First-principles data

formula & symmetry & system & theory & theoretical band gap E$_g$ [eV] & observed \\
\hline
ordered Cs$_{0.5}$Rb$_{0.5}$ScO$_2$ & Pm & - & DFT (r2SCAN) & 3.36 & - \\
C40 CrSi2 & P6222 & - & hybrid DFT (HSE06) & 1.38 & band gap 0.35 eV (C40 hexagonal, indirect) \\
Li$_2$C$_2$O$_4$ (lithium oxalate) & C2/m & - & hybrid DFT (HSE06) & 4.46 & - \\
BPSe$_2$S$_2$ & P1 & - & GW (G0W0 from r²SCAN) & 2.99 & - \\
CsPbBiS3 & P3m1 & - & hybrid DFT (HSE06) & 1.61 & - \\
wurtzite zinc(II) selenide & - & ε_[0001] = -0.5%, uniaxial & HSE06@PBE & 2.46 & unstrained ZnSe (wurtzite, P63mc): band gap 2.8 eV (300 K, direct) \\
BeCl$_2$ (beryllium chloride) & P3$_1$21 & - & GW (G0W0 from PBE) & 9.31 & - \\
alpha-thorium(IV) chloride & - & - & hybrid DFT (HSE06) & 5.39 & - \\
TaO(PO$_4$) (tantalum oxyphosphate) & P4/nmm & - & PBE0 & 6.41 & - \\
KIBr$_4$ & I4/mcm & - & G0W0 with spin-orbit coupling & 3.24 & - \\
2H-silicon carbide & - & at a pressure of 2 GPa & HSE06+D3(BJ) & 3.17 & SiC (2H, P63mc) at ambient pressure: band gap 3.2 eV \\
LuBiMoO$_6$ & Pca2$_1$ & - & hybrid DFT (HSE06) & 3.52 & - \\
Ti$_2$Cu & I4/mmm & (001) surface plane, 15.9 Å thick & DFT (r2SCAN) & 0.00 & - \\
B1 sodium iodide & - & at a pressure of 1.5 GPa & DFT (r2SCAN) & 4.77 & NaI (Fm-3m) at ambient pressure: band gap 5.8 eV \\
Al$_3$P$_2$As & Pmm2 & shear strain of +3.6% between the [001] and [100] directions & DFT (r2SCAN) & 1.51 & - \\
ZnTe (zinc telluride) & F$\bar{4}$3m & - & GW (G0W0 from PBE) & 2.27 & band gap 2.25 eV (zinc blende) \\
K$_2$MnS$_2$ & Ibam & - & DFT (r2SCAN) & 2.83 & - \\
NiAs-type SnCu & - & ε_[0001] = +1%, uniaxial & DFT (LDA) & 0.00 & - \\
HfNF & R-3m & - & hybrid DFT (HSE06) & 3.64 & - \\
Na$_2$HgO$_2$ & I4/mmm & - & DFT (PBE) & 1.75 & - \\
CuS2 & R-3m & - & r²SCAN+rVV10 & 0.00 & CuS2 (pyrite, Pa-3): band gap 0 eV (a metal, no gap) \\
NbAs (niobium arsenide) & I4$_1$md & - & hybrid DFT (HSE06) & 0.00 & band gap 0 eV (a metal, no gap) \\
MnNiCuSb & F$\bar{4}$3m & - & DFT (r2SCAN) & 0.00 & - \\
ordered InSe$_{0.5}$S$_{0.5}$ & - & free-standing 2D crystal, bilayer, 180° twist, Se on top of S & HSE06@PBE & 1.98 & - \\